DFT results

Fe1 Se3 Ta1 (P2₁/m, No. 11)
functional: r2SCAN+rVV10
calculated band gap with spin-orbit coupling: 0.00 eV

Ir5 Mg2 Si2 Zn1 (P4/mbm, No. 127)
functional: r²SCAN
calculated band gap with spin-orbit coupling: 0.00 eV

Am4 O4 S3 (Amm2, No. 38)
functional: r²SCAN
calculated band gap with spin-orbit coupling: 0.00 eV

B8 O1 (Pm, No. 6)
functional: HSE
calculated band gap with spin-orbit coupling: 2.88 eV

V2WFe (P4/mmm)
functional: r²SCAN
calculated band gap with spin-orbit coupling: 0.00 eV

Mo₀.₃₇₅W₀.₆₂₅O₃ (P2₁/c, No. 14), random solid solution
functional: HSE
calculated band gap with spin-orbit coupling: 2.77 eV
calculated gap bowing: 0.26 eV

Ba1 In12 Ir6 (R-3m, No. 166)
functional: r²SCAN
calculated band gap with spin-orbit coupling: 0.00 eV

Eu1 Ge1 Pt1 (P2₁3, No. 198)
functional: r²SCAN
calculated band gap with spin-orbit coupling: 0.00 eV
experimental value: band gap 0 eV (metallic, no gap)